Simulation summary

Measurements on Ni2SiO4 (Pnma) find an ordered moment of 2.03 μB (for Ni, 2 K, neutron powder diffraction). BLYP predicts that Ni2SiO4 spinel has a maximum site-projected spin moment of 1.564 Bohr magnetons.
PBEsol+U gives CaMnF6 (Fm-3m, cubic) a maximum site-projected spin moment of 2.569 Bohr magnetons.
BEEF-vdW gives MnAl2S2Se2 (P1, triclinic) a maximum site-projected spin moment of 4.304 Bohr magnetons.
r2SCAN+rVV10 predicts that FrMnCl3 (P63/mmc) (remark: not the ground state) has a maximum site-projected spin moment of 4.547 Bohr magnetons.
LDA+SOC gives Fe3Pt2Co5 (P4/mmm, tetragonal) a maximum site-projected spin moment of 2.598 Bohr magnetons and a maximum on-site orbital magnetic moment (absolute value) of 0.081 Bohr magnetons.
PBEsol+SOC predicts that CrSCl (Pmmn, orthorhombic) (+1% biaxial strain in the (001) plane) has a maximum site-projected spin moment of 2.908 Bohr magnetons and a maximum on-site orbital magnetic moment (absolute value) of 0.026 Bohr magnetons.
PBEsol gives PbOsF6 (R-3m) a maximum site-projected spin moment of 1.135 Bohr magnetons.
r2SCAN+D3(BJ)-ATM gives Cd12Hg4PS15 (Imm2, orthorhombic) (remark: doubtful) a maximum site-projected spin moment of 0.130 Bohr magnetons.
vdW-DF predicts that Ba3NiO4 (R-3c, rhombohedral) (+1% biaxial strain in the (0001) plane, other dimensions held) has a maximum site-projected spin moment of 1.261 Bohr magnetons.
PBEsol predicts that the (101) surface plane of ReCr2O6 (P4_2/mnm, tetragonal) (8.0 Å film) has a maximum site-projected spin moment of 2.314 Bohr magnetons.
Experimentally, Sr2La2NiW2O12 (R-3) has an ordered moment of 1.84 μB (for Ni, 1.7 K, neutron powder diffraction). BLYP predicts that Sr2La2NiW2O12 (R-3m, rhombohedral) has a maximum site-projected spin moment of 1.550 Bohr magnetons.
r²SCAN predicts that a P_{Se} center in Sc2S2Se (Immm, orthorhombic) (1 in 7) (remark: doubtful) has a maximum site-projected spin moment of 0.560 Bohr magnetons.
vdW-DF2 gives a Te_{Br} center (next to 5 Cs and 1 Rb) in Cs3RbBr4 (Cmmm, orthorhombic) (1 in 16) (remark: doubtful: differences from other cells or methods may come from unequal k-meshes, smearings or other settings) a maximum site-projected spin moment of 0.412 Bohr magnetons.
r2SCAN+D4 predicts that a neutral Cl-on-Au antisite in Rb2CuAuCl6 (I4/mmm) (40-atom cell) (remark: doubtful) has a maximum site-projected spin moment of 0.375 Bohr magnetons.
As measured, CrPt3 (Pm-3m) has an ordered moment of 2.22 μB (for Cr, 300 K, ordered alloy). OFR2 predicts that CrPt3 (P63/mmc) (spins up-down-up-down) has a maximum site-projected spin moment of 2.891 Bohr magnetons.
SOGGA gives La2FeAlO6 (C2/m, monoclinic) (remark: not the ground state) a maximum site-projected spin moment of 3.965 Bohr magnetons.
r2SCAN+SOC gives PbCo2F6 (P-31m, trigonal) a maximum site-projected spin moment of 2.758 Bohr magnetons and a maximum on-site orbital magnetic moment (absolute value) of 0.088 Bohr magnetons.
r²SCAN predicts that TiAlO3 (Pnma, orthorhombic) (+4.5% biaxial strain in the (001) plane, other dimensions held) has a maximum site-projected spin moment of 0.932 Bohr magnetons, a median ħω of optical transitions of 2.429 eV, a strain energy of 55.23 meV/atom and a ⟨σ_∥⟩ (tension positive) of 15.81 GPa.
When CuSO4 (Pnma) is measured, the ordered moment is 1 μB (for Cu, roughly, by neutron diffraction). PBEsol predicts that CuSO4 (C2/c, monoclinic) has a maximum site-projected spin moment of 0.618 Bohr magnetons and a median ħω of optical transitions of 7.681 eV.
v2-sregTM gives GdVO4 (I4_1/amd, tetragonal) (+1.5% uniaxial strain along [110]) a maximum site-projected spin moment of 6.792 Bohr magnetons.
LDA predicts that Cs2FeSe2O6 (R-3m, rhombohedral) has a maximum site-projected spin moment of 3.544 Bohr magnetons.
PBEsol+SOC predicts that LiGaMn2O6 (R3, rhombohedral) (spins ferromagnetic) has a maximum site-projected spin moment of 2.753 Bohr magnetons and a maximum on-site orbital magnetic moment (absolute value) of 0.019 Bohr magnetons.
LDA+U predicts that BaInFeF6 (P3m1, trigonal) has a maximum site-projected spin moment of 4.256 Bohr magnetons.
vdW-DF2 predicts that Na2V2Br5Cl (Amm2) (remark: not the ground state) has a maximum site-projected spin moment of 2.626 Bohr magnetons.